PBEsol run on Cu4Hg2SiGeS4Se4 (P1, triclinic), -2.4% biaxial strain in (010), no Poisson relaxation (remark: doubtful: two programs disagree under PBEsol) finished: E_strained − E_unstrained = 13.96 meV per atom
r2SCAN run on BaCa4Au2 (P21/m) finished: unscreened plasma frequency = 2.37 eV, √⟨v_F²⟩ = 2.89 ×10⁵ m/s, product of resistivity and mean free path = 27.7 ×10⁻¹⁶ Ω m², smallest intraband plasma frequency = 2.19 eV, Drude plasma energy (maximum over directions) = 2.54 eV, product of bulk resistivity and mean free path (ρ_0λ) along the optimal axis = 25.6 ×10⁻¹⁶ Ω m²
r²SCAN+SOC run on MgIn2VF6 (Fm-3m, cubic) finished: orbital moment μ_L of V for spins parallel to the a axis = -0.025 Bohr magnetons
r2SCAN run on NiAs-type BaO finished: κ_lat along the a axis at room temperature from the phonon Boltzmann equation in r2SCAN = 4.23 W/(m·K), b-axis lattice thermal conductivity at room temperature from the Boltzmann transport equation with r2SCAN = 4.23 W/(m·K), c-axis lattice thermal conductivity at room temperature from the Boltzmann transport equation with r2SCAN = 4.99 W/(m·K), κ-weighted median phonon MFP (r2SCAN, BTE, 300 K) = 9.0 nm, direction-averaged phonon thermal conductivity of the isotopically pure crystal at room temperature from the Boltzmann transport equation with r2SCAN = 4.49 W/(m·K), r2SCAN four-phonon scattering fraction for heat-carrying modes at room temperature = 10 %; vs observed: BaO (Fm-3m): thermal conductivity = 3 W/(m K) (ceramic, 298 K), thermal conductivity = 2.3 W/(m K) (300 K)
PBEsol run on Hf4AlCN4 (I4mm, tetragonal) finished: volume per atom = 11.1 A^3/atom
HSE06 with spin-orbit coupling run on Fe5OsBe4Si6 (P4/mmm) finished: SOC-included electronic gap at the HSE06 level = 0.33 eV, signed inversion gap at the HSE06 level (positive if normal, negative if inverted) = 1.02 eV
r²SCAN+rVV10 run on Rb3AsS4 (I-43m, cubic) finished: energy separation between the two highest valence bands = 0.00 eV
r²SCAN+U run on Ca3Mn2O6 (I4/mmm, tetragonal) finished: energy above hull (E_hull) = 62 meV per atom, ρ = 4.06 g/cm3
r²SCAN+rVV10 with HSE06 band edges run on Zn3In2Se6 (R3, rhombohedral), point defect Se_{Zn} (remark: further charges may be stable) finished: E_ZPL (electron capture, initial charge +1) = 1.44 eV, Franck–Condon relaxation energy on electron trapping by the +1 charge state = 0.53 eV, average phonon energy for electron capture in charge state +1 = 20 meV, lower bound to the Huang-Rhys S factor for electron capture at a centre in charge state +1 = 26.5, classical NMP barrier (e⁻ capture, initial charge state +1) = 0.39 eV, emission peak energy for radiative electron capture in charge state +1 = 0.91 eV
r²SCAN+U run on AgFe(CO3)2 (R-3, rhombohedral) finished: DOS effective mass m_d* of the conduction band = 14 m_e, effective DOS N_c (T = 300 K) = 1.3e+21 per cm³, ΔE to next CB (same spin) = 0.01 eV, effective mass of holes = 6.0 m_e, effective hole mass for density of states calculations = 9.7 m_e, effective density of states in the valence band at room temperature = 7.6e+20 per cm³
r2SCAN run on Sr3In2(PO4)4 (P21/c) finished: C44 = 26.5 GPa, C55 = 47.2 GPa, C66 = 60.3 GPa, C15 = 5.0 GPa, C25 = 16.5 GPa, C35 = -1.9 GPa
r2SCAN run on Ti3TaN4 (Pm-3m) finished: unscreened plasma frequency = 8.55 eV, √⟨v_F²⟩ = 8.06 ×10⁵ m/s, product of resistivity and mean free path = 5.54 ×10⁻¹⁶ Ω m²
r²SCAN+rVV10 run on amorphous Nb49La38Ti13 oxide (remark: a learned potential made the glass) finished: mass density = 5.187 g/cm3, modulus of elasticity in tension = 76.826 GPa, cation coordination number (mean) = 6.326, average nearest-neighbor bond length = 2.207 angstrom, per-atom formation energy = -3.287 eV atom⁻¹
r2SCAN run on MnAl2Si (P63/mmc), (10-10) surface (remark: on (10−10), C next to Al, H to Mn) finished: r2SCAN dissociative adsorption energy of CH4 (adjacent fragments) = 0.58 eV
HSE06 run on Rb2VCl3F (Immm), (100) surface, 4.2 Å film (remark: not the ground state) finished: VBM depth below vacuum = 4.51 eV
r²SCAN+rVV10 run on Sr2Ca3As4 (P21/c, monoclinic) finished: C46 = 8.4 GPa
r2SCAN run on Ca2PdPt (Fm-3m, cubic) finished: reflectivity for light of wavelength 450 nm = 56 %, reflectivity for light of wavelength 550 nm = 69 %, reflectivity for light of wavelength 633 nm = 73 %, reflectivity for light of wavelength 650 nm = 74 %
r²SCAN+rVV10 run on CaFeSi2O6 hedenbergite finished: elastic stiffness coefficient c33 = 265 GPa, elastic stiffness coefficient c44 = 65.0 GPa, elastic stiffness coefficient c66 = 48.2 GPa
PBEsol run on Mn2FePtNi4 (P-1) finished: volume per atom = 11.5 A^3/atom
r2SCAN run on Gd1.5Ho0.5Ti2O7 (Fd-3m), random alloy (remark: The cell didn't keep the structure that is given, since the atoms of one kind of site moved 0.09 Å together, so its values are those of a distorted form) finished: mixing energy = 0.4 meV per atom, alloy interaction parameter = 0.010 eV per shared site, total spin moment without the Ho 4f contribution = 0.00 Bohr magnetons per atom, ρ = 6.68 g/cm3, volume in excess of the Vegard's law prediction = 0.1 %
r²SCAN+rVV10 run on Y2Te2S (Fddd, orthorhombic) finished: ρ = 4.97 g/cm3, formation energy with respect to competing phases = 25 meV per atom, cohesive energy of the solid = 5.26 eV atom⁻¹
PET-MAD-S 1.6 (machine-learned potential) run on Si3GeC6 (Cm, monoclinic), +1.5% biaxial strain in (100), no Poisson relaxation finished: lowest optical phonon frequency at Γ (imaginary shown as negative) = 181.0 1/cm
HSE06 run on Bi2SnS4 (C2/m, monoclinic) finished: computed E_gap = 1.07 eV; vs observed: Bi2SnS4 (hexagonal): band gap = 0.54 eV
r2SCAN run on BiGa2S4 (P4/nnc) finished: incompressibility = 25 GPa
r²SCAN+rVV10 run on Na3GeTe3 (P21/c, monoclinic) finished: per-axis rms displacement of Na atoms from equilibrium at 298 K = 0.215 angstrom, per-axis rms displacement of Ge atoms from equilibrium at 298 K = 0.126 angstrom, per-axis rms displacement of Te atoms from equilibrium at 298 K = 0.166 angstrom
r2SCAN run on Ti3Au3C2 (0001) surface (R-3m, rhombohedral) finished: E_surf = 0.92 J/m²
PBEsol run on Pb4Si3C (P3m1, trigonal) finished: D(E) averaged from about 0.2 eV below to about 0.2 eV above E_F = 0.277 states/eV per atom, shear modulus (VRH average) = 24.78 GPa, isotropic Young's modulus in the Voigt–Reuss–Hill (VRH) scheme = 64.13 GPa, elastic stiffness coefficient c11 = 85.73 GPa, elastic stiffness coefficient c12 = 38.45 GPa, elastic stiffness coefficient c13 = 28.08 GPa
r2SCAN run on MgIn3 (P4/mmm) finished: volume-normalized absorption cross section of a small nanosphere in water (400–700 nm) = 3.9 μm²/μm³, volume-normalized absorption cross section of a small nanosphere in water (700–1350 nm) = 0.95 μm²/μm³
G0W0+BSE run on MgCO3 (P321, trigonal), under uniaxial strain of -2% in the [0001] direction finished: lowest direct exciton binding energy = 2.980 eV, optical gap (lowest bright exciton) = 7.268 eV, real part of the complex refractive index at 589 nm with excitonic effects = 1.652; vs observed: unstrained MgCO3 (trigonal): refractive index = 1.7 (at 589 nm, higher of two listed values)
r²SCAN+rVV10 with HSE06 band edges run on CsCl-type TbMg (100)/3R-CuCrO2 (1-102) contact (remark: this method failed a lab check: a barrier's change between two metals on one substrate; 4f levels left out) finished: n-type SBH = 1.37 eV, p-type SBH = 1.89 eV
r2SCAN run on Sr2IrPd3Sn4 (P-4m2), (001) surface, ending in Pd over 2 Sn finished: work function = 4.42 eV
r²SCAN+rVV10 run on Sr2PaScSb4 (P2/m, monoclinic) finished: DOS effective mass m_d* of the conduction band = 0.66 m_e, effective DOS N_c (T = 300 K) = 1.3e+19 per cm³, spacing of the two lowest CBs = 0.00 eV, effective mass of holes = 0.71 m_e, effective hole mass for density of states calculations = 1.4 m_e, effective density of states in the valence band at room temperature = 4.1e+19 per cm³